(10-10) ThPtIn surface (P-62m, no. 189), d_slab = 6.5 Å | DFT-r2SCAN | work function 3.11 eV
(010) Y₂IrNi surface (P2₁/m, no. 11), d_slab = 6.1 Å | r²SCAN+rVV10 | work function 3.60 eV
dimolybdenum nitride (Mo₂N) (Pbcn, no. 60), (100) surface plane, 2 Mo termination above N | DFT-r2SCAN | work function 4.99 eV; vs expt.: Mo2N (phase not stated): work function = 5.33 eV
(10-11) IrPt₃Ni₃ surface (R-3, no. 148), d_slab = 11.0 Å | r²SCAN+rVV10 | work function 5.27 eV
(101) MnCoP₄ surface (P2₁2₁2, no. 18), spin-unpolarized | DFT-r2SCAN | work function 4.92 eV
(110) Ta₈Fe surface (I4/mmm, no. 139), 3 Ta termination above 3 Ta | DFT-r2SCAN | work function 4.96 eV
(100) BaCaGe surface (Pnma, no. 62), d_slab = 12.7 Å | DFT-PBEsol (remark: doubtful) | work function 3.60 eV
(0001) δ-Ni₂Al₃ surface (P-3m1, no. 164), Al termination above Ni | DFT-r2SCAN | work function 4.39 eV
(001) Fe₂Zn₃ surface (I4/mmm, no. 139) | DFT-r2SCAN | work function 4.35 eV
W2Pb (I4/mmm), (001) surface | DFT-r2SCAN | work function 4.49 eV
LaNi2Ge2 (I4/mmm), (001) surface, ending in Ge over 2 Ni | DFT-r2SCAN | work function 4.70 eV
(102) LiCo₂MoN₄ surface (I-42m, no. 121) | DFT-r2SCAN | work function 4.70 eV
Co2CuAl3 (P4/mmm), (001) surface | DFT-r2SCAN | work function 4.50 eV
(101) Fe₃Rh surface (P4/mmm, no. 123) | DFT-r2SCAN | work function 4.23 eV
(0001) LaCo₄B surface (P6/mmm, no. 191), LaCo₂ termination above 3 Co | DFT-r2SCAN | work function 3.15 eV
(001) V₁₂CrSi₃ surface (Pmmm, no. 47), half a layer of V termination above V₂Si | DFT-r2SCAN | work function 3.74 eV
(110) HfAgCuIn surface (F-43m, no. 216), d_slab = 9.2 Å | DFT-HSE06 | work function 4.59 eV
(100) face-centered cubic palladium surface | DFT-r2SCAN | work function 5.08 eV; vs expt.: work function = 5.65 eV ((100) face)
(11-20) Sc₄Au₂CuGa surface (R-3m, no. 166), d_slab = 11.7 Å | r²SCAN+SOC | work function 3.81 eV
vanadium dioxide (VO₂) (Cmcm, no. 63), (110) surface plane, d_slab = 4.7 Å | DFT-PBEsol | work function 5.64 eV; vs expt.: VO2 (P21/c): work function = 4.81 eV
Hf3TaGa2 (Fmm2), (110) surface | DFT-r2SCAN | work function 3.84 eV
(11-20) In₂CoNiSb₂ surface (R3m, no. 160), d_slab = 6.5 Å | vdW-DF-C09 | work function 4.38 eV
(100) La₄Sb₃ surface (I-43d, no. 220), half a layer of La termination above Sb | r²SCAN+rVV10 | work function 2.56 eV
(110) CaAg₂TeSe₄ surface (Imma, no. 74), d_slab = 14.1 Å | DFT (LDA) | work function 5.00 eV
Zr2Ti3Ge4 (P21/c), (010) surface, 3.4 Å film | DFT (LDA) | work function 3.68 eV
BaLaPd2O4 (P4/mmm), (103) surface | DFT-r2SCAN | work function 3.22 eV
(112) Zr₄NiZn surface (I422, no. 97), spin-unpolarized | DFT-r2SCAN | work function 3.69 eV
AgSn4 (Ccce), (041) surface | DFT-r2SCAN | work function 4.17 eV
(12-32) Sc₈Ti₁₃C₁₉ surface (P-3, no. 147) | DFT-r2SCAN | work function 4.27 eV
(11-20) Zr₃Pt₄ surface (R-3, no. 148), 2 Pt termination above Zr | DFT-r2SCAN | work function 4.48 eV
(001) BaCuAgSb₂ surface (P4/nmm, no. 129), half a layer of Ag termination above Sb | r²SCAN+rVV10 | work function 4.50 eV
(0001) CaPd₂Ga surface (P6₃/mmc, no. 194) | DFT-r2SCAN | work function 2.34 eV